Simulation summary

Formula; Space group; Functional; Mean atomic volume [Å³/atom]; experimental value
W3Al8; C2/m; r²SCAN; 14.9; -
Bi4S5Te; C2/m; HSE03; 32.0; -
ReB3; R-3m; SCAN+rVV10; 9.0; -
zinc-blende InSb; F-43m; GGA-PBEsol; 34.7; volume = 33.85 Å³/atom (diffraction)
Zr2AlC MAX phase; P63/mmc; SevenNet-0 (machine-learned potential); 17.6; -
Ca3EuPt2Si6; P6/mmm; r²SCAN; 20.7; -
YAuP2; P4/nmm; r²SCAN; 18.8; -
Ni2Cu4SnBi7; Pm; MACE-MPA-0 (machine-learned potential); 22.8; -
WCrN; P4/nmm; r²SCAN; 10.6; -
CaFe2B4; Immm; r²SCAN; 10.2; -
CsLaSTe; R3m; HSE; 37.7; -
Sc2STe2; R-3m; r2SCAN+rVV10; 26.2; -